DFT results

When H3 Li1 Pd1 [No. 221] is calculated with DFT (r2SCAN), the atomic volume is 8 Å^3/atom. We ran r²SCAN+rVV10 on Bi1 O2 Rb1 [No. 15] and found that its atomic volume is 20 Å^3/atom. We ran DFT-PBEsol on In3GaAs4 [R3m] and found that its atomic volume is 27 Å^3/atom. When Be1 Fe3 Ge2 Ti3 [No. 189] is calculated with DFT (r2SCAN), the atomic volume is 13 Å^3/atom. We ran DFT (r2SCAN) on thallium tetrafluoroaluminate (TlAlF4) [No. 123] and found that its atomic volume is 14 Å^3/atom. As measured, TlAlF4 (P4/mmm) has a volume of 14.36 Å³/atom (diffraction). When As2 La1 Mg2 [No. 164] is calculated with DFT (r2SCAN), the atomic volume is 24 Å^3/atom. We ran r²SCAN+rVV10 on PbBiInTe4 [P3m1] and found that its atomic volume is 36 Å^3/atom. When rock salt potassium bromide is calculated with DFT-PBEsol, the atomic volume is 35 Å^3/atom. Measurements on it find a volume of 35.69 Å³/atom (diffraction).